Calculated properties

r²SCAN gives Pd7SbAs2 (I4/mmm) a reflectance at 450 nm of 43 %, a reflectance at 550 nm of 52 %, a reflectance at 633 nm of 59 % and a reflectance at 650 nm of 59 %.
r²SCAN predicts that Zr₃Ni₂IrAl₃ (P6̄2m, hexagonal) has a principal EFG component Vzz at the Zr site of -1.62 ×10²¹ V/m², a η of the EFG at Zr of 0.41, an absolute value of eQV_zz/h at the zirconium nucleus of 6.88 MHz, a highest NQR transition frequency for Zr of 2.00 MHz, a principal EFG component Vzz at the Ni site of 5.85 ×10²¹ V/m² and a η of the EFG at Ni of 0.00.
r2SCAN+rVV10 gives C11H14Cl2N2Sn (P-1) a DOS effective mass md* of the conduction band of 2.3 mₑ, an effective conduction band density of states (300 K) of 8.9e+19 cm^-3, an energy separation between the two lowest conduction bands of 0.20 eV, an effective mass of holes of 6.2 mₑ, a valence-band density-of-states effective mass of 6.8 mₑ and a Nv at room temperature of 4.4e+20 cm^-3.
r²SCAN gives Mg₂Ta₂O₇ (C2/m, monoclinic) a lowest zone-center optical phonon frequency (negative if imaginary) of 27.25 cm^-1.
r²SCAN predicts that MnCd₃O₄ (Pmmm, orthorhombic) (remark: not the ground state) has a mass per unit volume of 7.558 g/cc, an average nearest-neighbor distance of 2.284 Å, a length of lattice vector a of 3.273 Å, a lattice parameter b of 4.656 Å, a cell length c of 6.578 Å and a mean distance d_avg of the 6 nearest atoms from the Mn site of 2.266 Å.
r²SCAN predicts that CaAgAuIn (F4̄3m, cubic) has a shear modulus of 19.4 GPa, a Young's modulus of 53.1 GPa, a negative ratio of transverse to axial strain of 0.37, a mass per unit volume of 8.97 g/cc, a bulk modulus B of 68.2 GPa and a universal anisotropic index of 0.75.
r²SCAN gives ε-Cu₁₅Si₄ (at 300 K) a frequency at which the normalised accumulated lattice thermal conductivity for 100 nm crystallites reaches 50% of 55 cm^-1 and a frequency at which the normalised accumulated lattice thermal conductivity for 100 nm crystallites reaches 90% of 126 cm^-1.
r2SCAN shifted to the HSE06 gap gives La2O2(CO3) (Ama2) an index of refraction along a at a wavelength of 589 nm of 1.92, a refractive index for 589 nm light polarised parallel to the b-axis of 1.85 and a refractive index nc at 589 nm of 1.90.
HSE06 predicts that NbPCl₁₀ (P1̄, triclinic) has a calculated VBM–CBM gap of 3.37 eV.
r2SCAN with HSE06 band edges predicts that Mg vacancy in La2MgPtO6 (P21/c) (remark: further charges may be stable) has an emission linewidth at room temperature for electron capture by the -1 charge state of 0.53 eV.
r²SCAN predicts that CeNiB₄ (I4/mmm, tetragonal) has a volume-normalized absorption cross section of a small nanosphere in water (400–700 nm) of 18 μm²/μm³ and a volume-normalized absorption cross section of a small nanosphere in water (700–1350 nm) of 5.2 μm²/μm³.
HSE06 predicts that the (101̄0) RbAgF₂ surface (R3̄m, rhombohedral) (3.5 Å film) has a surface electron affinity (EA) of 2.31 eV.
r2SCAN+rVV10 predicts that BaCu₂Te₂Se₆ (P1̄, triclinic) has an E_f of -0.45 eV/atom.
When YOF (R-3m) is measured, the formation enthalpy is -1235 kJ/mol (powder, 298 K, oxide melt drop solution calorimetry). r²SCAN gives cubic YOF (F4̄3m, cubic) an E_f of -4.16 eV/atom.
HSE06 gives kesterite Ag₂ZnSnS₄ (at 8 GPa) a calculated direct band gap of 1.815 eV.
r2SCAN+U gives Cu₂CoO₄ (Fd3̄m, cubic) a plasma frequency of 0.29 eV, a r.m.s. Fermi speed of 1.35 ×10⁵ m/s, a product of resistivity and mean free path of 898 ×10⁻¹⁶ Ω m² and a transport spin polarization of -51 %.
r2SCAN with HSE06 band edges predicts that Nb_Hf in Cu₂HfSe₃ (C2/m, monoclinic) has a number of unpaired electrons in the +1 charge state of 0.00 and a number of unpaired electrons in the 0 charge state of 1.
HSE06 predicts that the (210) Ge₇Si₉ surface (Pm, monoclinic) (top layer Ge₇Si₉, then Ge₇Si₉, from the bulk band edges) has a surface electron affinity (EA) of 4.04 eV.
HSE06 + spin-orbit coupling gives electron transport in BaSi₆ON₈ (Imm2, orthorhombic) a Seebeck coefficient at 900 K and a carrier concentration of 1e+18 cm⁻³ of -760 μV K⁻¹, a Seebeck coefficient at 900 K and a carrier concentration of 1e+19 cm⁻³ of -562 μV K⁻¹, a Seebeck coefficient at 900 K and a carrier concentration of 1e+20 cm⁻³ of -364 μV K⁻¹ and a Seebeck coefficient at 900 K and a carrier concentration of 1e+21 cm⁻³ of -172 μV K⁻¹.
PET-OMat-S (machine-learned potential) predicts that neutral Va_Sb in BaIn₂Sb (P4mm, tetragonal) (32-atom cell, from the pure elements) has a defect formation enthalpy ΔHf of 1.43 eV.
HISS+SOC predicts that LaYCN₂O₂ (P3m1, trigonal) (at 20 GPa) has a lowest zone-center optical phonon frequency (negative if imaginary) of 101.8 cm^-1.
r2SCAN+rVV10 predicts that Cmcm LaRh(001) on R-3m Sb(0001) has a work of separation per unit area of 1.82 J/m2, a minimum atom–atom distance between film and substrate of 2.59 Å and a Φ(LaRh) − Φ(Sb) of -1.19 eV.
LDA predicts that chalcopyrite BeSiN₂ (I4̄2d, tetragonal) (remark: doubtful: it includes the strain energy of another functional's geometry) has an energy difference ΔE with respect to the Pca21 phase of -116.6 meV atom⁻¹.
r²SCAN gives SrY₃(BO₃)₄ (R32, rhombohedral) a 4d orbital population per Y atom (occupied states) of 1.1, a normalized first moment of the occupied Y 4d projected density of states about EF of -3.07 eV, a 2p orbital population per B atom (occupied states) of 1.0, a normalized first moment of the occupied B 2p projected density of states about EF of -4.11 eV, a 2p orbital population per O atom (occupied states) of 4.9 and a normalized first moment of the occupied O 2p projected density of states about EF of -2.49 eV.